hybrid DFT (HSE06) gives cubic TlRhZrMg (space group No. 216) a theoretical E$_{g}$ (direct) of 1.59 eV.

DFT (r2SCAN) gives Li2LaAl4 (space group R-3m) a D$_{calc}$ of 3.06 g/cm³, a cohesive energy per atom of 3.38 eV per atom and a D(E$_{F}$) of 0.249 per eV per atom.

r2SCAN+rVV10 gives Mn2VBr6 (space group P2/m) a net spin moment of 0.78 μB per atom.

DFT (r2SCAN) gives orthorhombic Lu$_{2}$CsF$_{7}$ (space group No. 65) (gap: own, wavelength: 165, thickness: 500) a theoretical optical absorption edge minus bandgap of 0.34 eV, a theoretical Kane energy at the minimum direct band gap of 0.52 eV, a variation of the optical absorption onset with polarisation of 0.47 eV, an α(165 nm) of 1.35 per μm, a photovoltaic efficiency limit for an absorber thickness of 500 nm of 0.0 % and an index of refraction n for 165 nm light of 1.78.

DFT-PBEsol predicts that rhombohedral InNaO$_{2}$ (space group No. 166) has a volume per atom of 15.2 Å³ per atom.

G₀W₀@r2SCAN gives monoclinic PbBrCl$_{3}$ (space group No. 12) a theoretical E$_{g}$,dir − E$_{g}$ (G0W0, no excitonic effects) of 0.15 eV.

DFT (r2SCAN) predicts that Sm3(BO3)S3 (space group P-1) (remark: 4f levels left out) has a theoretical E$_{g}$ (direct) of 1.88 eV.

r2SCAN+U gives pseudobrookite TiFe$_{2}$O$_{5}$ a D$_{calc}$ of 4.34 g/cm³ and a decomposition energy (negative if stable) of 28 meV atom⁻¹. In the lab, it shows a density of 4.39 g/cm³ (pseudobrookite, mineral specific gravity).

r2SCAN+U gives tetragonal bilayer Ruddlesden–Popper Ni$_{2}$La$_{3}$O$_{7}$ a D$_{calc}$ of 7.13 g/cm³, a decomposition energy (negative if stable) of 10 meV atom⁻¹ and a D(E$_{F}$) of 0.11 per eV per atom.

r2SCAN+rVV10 gives orthorhombic Bi$_{3}$CsSe$_{5}$ (space group No. 62) a D$_{calc}$ of 6.65 g/cm³, a decomposition energy (negative if stable) of -3 meV atom⁻¹ and a cohesive energy per atom of 3.11 eV per atom.

DFT-PBEsol predicts that tetragonal BaO$_{2}$ has a static k value of 16.1. When BaO2 (I4/mmm) is measured, the static permittivity is 10.7 (C11, at 2 MHz).

WC predicts that W (space group Im-3m) has an average DOS within approximately ±0.4 eV of the Fermi level of 0.500 states/eV per atom.

DFT-PBEsol gives InAlP2 (space group P3m1) a lattice constant a of 3.999 Å, a lattice parameter c of 6.586 Å, a D$_{calc}$ of 3.710 g/cm³ and a mean distance to the closest neighbouring atom of 2.412 Å.

DFT-PBEsol gives tetragonal Tl$_{2}$Pd$_{2}$Sr (space group No. 139) a D$_{calc}$ of 9.59 g/cm³ and a D(E$_{F}$) of 0.41 per eV per atom.

GFN1-xTB (tight binding) gives fluorite-type CoSi$_{2}$ (space group No. 225) (uniaxially strained by +2% along [110]) a lowest optical-branch frequency at the BZ center (negative for an imaginary mode) of 286.4 cm⁻¹.

DFT-PBE gives monoclinic Ge$_{5}$B$_{2}$O$_{13}$ (space group No. 5) a net spin moment of 0.00 μB per atom.

PET-OMat-S+D3(BJ) (machine-learned potential) gives 1T-SnSe2 (space group P-3m1) a volume per atom of 25.7 Å³ per atom. Measurements on it find a volume of 25.74 Å³/atom (diffraction).

r2SCAN+rVV10 predicts that monoclinic VPO$_{4}$·H$_{2}$O (space group No. 15) has a theoretical E$_{g}$ (direct) of 1.10 eV.

DFT (r2SCAN) predicts that La2NBr3 (space group Ibam) has a volume per atom of 27.7 Å³ per atom.

DFT (r2SCAN) predicts that trirutile Al$_{2}$TeO$_{6}$ has a hole effective mass in the heaviest direction of 1.78 m_e, an energy separation to the next band at the valence band maximum of 0.84 eV, a minimum energy separation to the next conduction band for states near the CBM of 0.75 eV, a closest approach in energy of the top valence band to the next lower band around the VBM of 0.50 eV, an energy of the lowest opposite-spin conduction state above the conduction band minimum of 0.00 eV and a splitting between the spin-up and spin-down valence band maxima of 0.00 eV.

DFT (r2SCAN) gives orthorhombic Ag$_{2}$XeF$_{6}$ (space group No. 64) a D$_{calc}$ of 5.15 g/cm³, a decomposition energy (negative if stable) of 18 meV atom⁻¹ and a cohesive energy per atom of 2.29 eV per atom.

DFT (r2SCAN) predicts that triclinic Li$_{4}$P$_{4}$O$_{8}$N$_{4}$H$_{4}$·4H$_{2}$O (space group No. 2) has a theoretical E$_{g}$ (direct) of 5.25 eV.

DFT (r2SCAN) gives wurtzite GaSb a theoretical electronic band gap of 0.38 eV. Experimentally, GaSb (P63mc) has a band gap of 0.84 eV (nanostructure, monochromated valence EELS onset).

PBEsol+D3(BJ) gives tetragonal LiNa$_{2}$ (space group No. 140) an average DOS within approximately ±0.2 eV of the Fermi level of 0.467 states/eV per atom.

PET-OMAD-S (machine-learned potential) gives monoclinic HgZn$_{3}$SSe$_{2}$Te (space group No. 6) a lowest optical-branch frequency at the BZ center (negative for an imaginary mode) of 15.29 cm⁻¹.

r2SCAN+rVV10 predicts that tetragonal NbCu$_{2}$LiS$_{4}$ (space group No. 111) has a frequency of the softest optical mode at the Brillouin-zone center of 83 cm⁻¹ and a highest Γ-point phonon frequency including LO–TO splitting of 478 cm⁻¹.

DFT (LDA) predicts that B3As2Sb (space group I-4m2) has a modulus of rigidity (Hill average) of 116.7 GPa, an E$_{VRH}$ of 269.1 GPa, a single-crystal elastic constant C11 of 297.0 GPa, a single-crystal elastic constant C12 of 22.51 GPa and a single-crystal elastic constant C13 of 67.48 GPa.

r2SCAN+rVV10 predicts that monoclinic AuAg$_{3}$S$_{2}$ (space group No. 12) has a formation energy of -0.07 eV per atom.

DFT-PBEsol predicts that MoAg (space group P4/nmm) has a basal-plane resistivity scaling figure of merit (ρ$_{0λ}$) of 8.768 10⁻¹⁶ Ω m² and a ρλ figure of merit for c-axis transport of 10.46 10⁻¹⁶ Ω m².

DFT-PBEsol gives tetragonal Ru$_{2}$LaP$_{2}$ (space group No. 139) a formation energy of -1.09 eV per atom.

DFT-PBE predicts that distorted 1T-NbTe$_{2}$ has an average DOS within approximately ±0.2 eV of the Fermi level of 0.418 states/eV per atom.

hybrid DFT (HSE06) gives the neutral point defect Ge$_\text{Si}$ in hexagonal Ge$_{5}$Si (space group No. 186) (48-atom simulation cell) a theoretical largest gap near E$_{F}$ of 0.441 eV and a theoretical gap between the highest occupied and lowest unoccupied levels of 0.441 eV.